{"compound": "monoclinic MgBe₂Te₃", "space_group": "Cc", "method": "r2SCAN", "softest optical mode frequency at q = 0 (negative if unstable) [cm-1]": 58.59, "direction-averaged CLTE at room temperature [ppm/K]": 7.617, "mean Gruneisen parameter ⟨γ⟩ (300 K)": 0.832, "heat capacity Cp at room temperature [J/(mol K)]": 132.00, "entropy at 298.15 K [J/(mol K)]": 181.02}
{"compound": "orthorhombic Mg₃CdO₄", "space_group": "Pmmm", "method": "PBEsol", "softest optical mode frequency at q = 0 (negative if unstable) [cm-1]": 115.2, "direction-averaged CLTE at room temperature [ppm/K]": 12.15, "mean Gruneisen parameter ⟨γ⟩ (300 K)": 1.770, "heat capacity Cp at room temperature [J/(mol K)]": 163.68, "entropy at 298.15 K [J/(mol K)]": 149.60}
{"compound": "Ba2AuP", "space_group": "Fm-3m", "method": "PBEsol", "softest optical mode frequency at q = 0 (negative if unstable) [cm-1]": 64.15, "direction-averaged CLTE at room temperature [ppm/K]": 16.38, "mean Gruneisen parameter ⟨γ⟩ (300 K)": 1.536, "heat capacity Cp at room temperature [J/(mol K)]": 100.00, "entropy at 298.15 K [J/(mol K)]": 197.20, "birefringence (ne − no)": 0.000}
{"compound": "FeAsS", "space_group": "P21/c", "system": "at 4.5 GPa", "experimental value": "FeAsS (P21/c) at ambient pressure: linear thermal expansion coefficient = 10.3 10⁻⁶/K (300 to 673 K, in situ synchrotron X-ray diffraction), heat capacity = 68.43 J/(mol K) (298.15 K, calorimetry from 5 K to above 600 K); FeAsS (arsenopyrite, P21/c) at ambient pressure: standard entropy = 68.5 J/(mol K) (298 K)", "method": "PBEsol", "softest optical mode frequency at q = 0 (negative if unstable) [cm-1]": 145.2, "direction-averaged CLTE at room temperature [ppm/K]": 6.218, "mean Gruneisen parameter ⟨γ⟩ (300 K)": 1.353, "heat capacity Cp at room temperature [J/(mol K)]": 62.88, "entropy at 298.15 K [J/(mol K)]": 58.92}
{"compound": "Mg2HfO4", "space_group": "C2/m", "method": "PBEsol", "softest optical mode frequency at q = 0 (negative if unstable) [cm-1]": 141.3, "direction-averaged CLTE at room temperature [ppm/K]": 7.141, "mean Gruneisen parameter ⟨γ⟩ (300 K)": 1.214, "heat capacity Cp at room temperature [J/(mol K)]": 131.81, "entropy at 298.15 K [J/(mol K)]": 123.76}
{"compound": "beta-Ga₂Se₃", "experimental value": "linear thermal expansion coefficient = 8.9 10⁻⁶/K (monoclinic); Ga2Se3 (phase not stated): heat capacity = 27.786 cal/(mol K) (298 K), standard entropy = 192.1 J/(mol K) (298 K)", "method": "PET-OMAD-S (machine-learned potential)", "softest optical mode frequency at q = 0 (negative if unstable) [cm-1]": 51.10, "direction-averaged CLTE at room temperature [ppm/K]": 13.82, "mean Gruneisen parameter ⟨γ⟩ (300 K)": 0.791, "heat capacity Cp at room temperature [J/(mol K)]": 119.15, "entropy at 298.15 K [J/(mol K)]": 185.35}
{"compound": "HfPdSi", "space_group": "P-62m", "method": "PBEsol", "softest optical mode frequency at q = 0 (negative if unstable) [cm-1]": 94.77, "direction-averaged CLTE at room temperature [ppm/K]": 8.743, "mean Gruneisen parameter ⟨γ⟩ (300 K)": 1.982, "heat capacity Cp at room temperature [J/(mol K)]": 70.32, "entropy at 298.15 K [J/(mol K)]": 94.86}
{"compound": "ScWN3", "space_group": "P21/m", "method": "r2SCAN", "softest optical mode frequency at q = 0 (negative if unstable) [cm-1]": 80.31, "direction-averaged CLTE at room temperature [ppm/K]": 5.979, "mean Gruneisen parameter ⟨γ⟩ (300 K)": 0.724, "heat capacity Cp at room temperature [J/(mol K)]": 89.25, "entropy at 298.15 K [J/(mol K)]": 88.70}
{"compound": "orthorhombic Ta₂O₅", "space_group": "Cmmm", "system": "P = 1.5 GPa", "experimental value": "Ta2O5 (phase not stated) at ambient pressure: linear thermal expansion coefficient = 0.55 10⁻⁶/K; Ta2O5 (β) at ambient pressure: heat capacity = 32.3 cal/(mol K) (298 K), standard entropy = 143.1 J/(mol K) (298 K)", "method": "PET-OMAD-S (machine-learned potential)", "softest optical mode frequency at q = 0 (negative if unstable) [cm-1]": 21.55, "direction-averaged CLTE at room temperature [ppm/K]": -1.477, "mean Gruneisen parameter ⟨γ⟩ (300 K)": -0.434, "heat capacity Cp at room temperature [J/(mol K)]": 133.35, "entropy at 298.15 K [J/(mol K)]": 145.25}
{"compound": "monoclinic ZrSe₂", "space_group": "P2₁/m", "method": "PET-OMAD-S (machine-learned potential)", "softest optical mode frequency at q = 0 (negative if unstable) [cm-1]": 76.57, "direction-averaged CLTE at room temperature [ppm/K]": 9.096, "mean Gruneisen parameter ⟨γ⟩ (300 K)": 1.041, "heat capacity Cp at room temperature [J/(mol K)]": 71.79, "entropy at 298.15 K [J/(mol K)]": 105.99}
{"compound": "cubic IrAsTe", "space_group": "P2₁3", "method": "PBEsol", "softest optical mode frequency at q = 0 (negative if unstable) [cm-1]": 100.0, "direction-averaged CLTE at room temperature [ppm/K]": 6.118, "mean Gruneisen parameter ⟨γ⟩ (300 K)": 1.468, "heat capacity Cp at room temperature [J/(mol K)]": 70.65, "entropy at 298.15 K [J/(mol K)]": 93.51}
{"compound": "tetragonal SrSO₄", "space_group": "I4₁/amd", "experimental value": "SrSO4 (celestine, Pnma): heat capacity = 104 J/(mol K) (291 to 324 K)", "method": "r2SCAN", "softest optical mode frequency at q = 0 (negative if unstable) [cm-1]": 82.59, "direction-averaged CLTE at room temperature [ppm/K]": 9.111, "basal-plane linear expansion coefficient α⊥ at room temperature [ppm/K]": 8.848, "linear thermal expansion coefficient parallel to the c axis at room temperature [ppm/K]": 9.637, "mean Gruneisen parameter ⟨γ⟩ (300 K)": 0.955, "heat capacity Cp at room temperature [J/(mol K)]": 100.86}
{"compound": "orthorhombic Y₄PSb₃", "space_group": "Cmmm", "method": "PET-OMAD-S (machine-learned potential)", "softest optical mode frequency at q = 0 (negative if unstable) [cm-1]": 64.78, "direction-averaged CLTE at room temperature [ppm/K]": 12.95, "mean Gruneisen parameter ⟨γ⟩ (300 K)": 1.797, "heat capacity Cp at room temperature [J/(mol K)]": 195.28, "entropy at 298.15 K [J/(mol K)]": 296.00}
{"compound": "orthorhombic SiO₂", "space_group": "Ama2", "experimental value": "SiO2 (amorphous): heat capacity = 43.8 J/(mol K) (273 to 373 K); SiO2 (amorphous, fused silica): linear thermal expansion coefficient = 0.55 10⁻⁶/K (mean); SiO2 (low quartz (α), P3121): standard entropy = 41.46 J/(mol K) (298 K); SiO2 (α): Grüneisen parameter = 0.7", "method": "PET-OMAD-S (machine-learned potential)", "softest optical mode frequency at q = 0 (negative if unstable) [cm-1]": 32.19, "direction-averaged CLTE at room temperature [ppm/K]": 20.51, "mean Gruneisen parameter ⟨γ⟩ (300 K)": 0.864, "heat capacity Cp at room temperature [J/(mol K)]": 46.44, "entropy at 298.15 K [J/(mol K)]": 48.03}
{"compound": "orthorhombic GeSi₅C₆", "space_group": "C222", "method": "PBEsol", "softest optical mode frequency at q = 0 (negative if unstable) [cm-1]": 243.1, "direction-averaged CLTE at room temperature [ppm/K]": 2.511, "mean Gruneisen parameter ⟨γ⟩ (300 K)": 0.734, "heat capacity Cp at room temperature [J/(mol K)]": 169.6, "entropy at 298.15 K [J/(mol K)]": 113.12}
{"compound": "cubic Hf₃SnO₈", "space_group": "P-43m", "experimental value": "Hf3SnO8 (alloy, Pbcn): linear thermal expansion coefficient = 4 10⁻⁶/K (303 to 1073 K, approximate mean over 30 to 800 degC)", "method": "PET-OMAD-S (machine-learned potential)", "softest optical mode frequency at q = 0 (negative if unstable) [cm-1]": 110.1, "direction-averaged CLTE at room temperature [ppm/K]": 7.542, "mean Gruneisen parameter ⟨γ⟩ (300 K)": 1.733, "heat capacity Cp at room temperature [J/(mol K)]": 232.3, "entropy at 298.15 K [J/(mol K)]": 241.3}